Simulation summary

r2SCAN meta-GGA run on Hf-Ru-Al compound HfRuAl₃ (#221) finished: mean atomic volume = 16.1 Å3/atom
TM run on CaNi2Cd (R-3m) finished: mean atomic volume = 19.2 Å3/atom
PET-OMat-S (machine-learned potential) run on Ag-Al compound Ag₂Al (#11) finished: mean atomic volume = 17.0 Å3/atom
r2SCAN meta-GGA run on manganese (#229) finished: mean atomic volume = 14.9 Å3/atom [measured: Mn (I-43m): volume 12.20 Å³/atom (diffraction)]
r2SCAN+U run on cobalt dioxide (#12) finished: mean atomic volume = 8.9 Å3/atom [measured: CoO2 (Cm): volume 10.12 Å³/atom (diffraction)]
GGA-PBEsol run on In-Sn compound InSn (#187), (1,1) superlattice finished: mean atomic volume = 26.0 Å3/atom
MS0 run on Sr-Ag-In compound SrAgIn₂ (#160) finished: mean atomic volume = 28.4 Å3/atom
PET-OMat-S (machine-learned potential) run on NiZnAs (nickel zinc arsenide) (#129) finished: mean atomic volume = 14.8 Å3/atom
r2SCAN+rVV10 run on CsBaAcCl6 (P-31c) finished: mean atomic volume = 40.2 Å3/atom
r2SCAN+U run on LiAgCo₂F₈ (lithium silver cobalt fluoride) (#65) finished: mean atomic volume = 12.1 Å3/atom
PET-MAD-S 1.6+D3(BJ) (machine-learned potential) run on wurtzite magnesium telluride, pressurized to 3 GPa finished: mean atomic volume = 30.8 Å3/atom [measured: MgTe (P63mc) at ambient pressure: volume 32.42 Å³/atom (diffraction)]
r2SCAN+rVV10 run on WMo₃Te₂Se₆ (#156) finished: mean atomic volume = 21.8 Å3/atom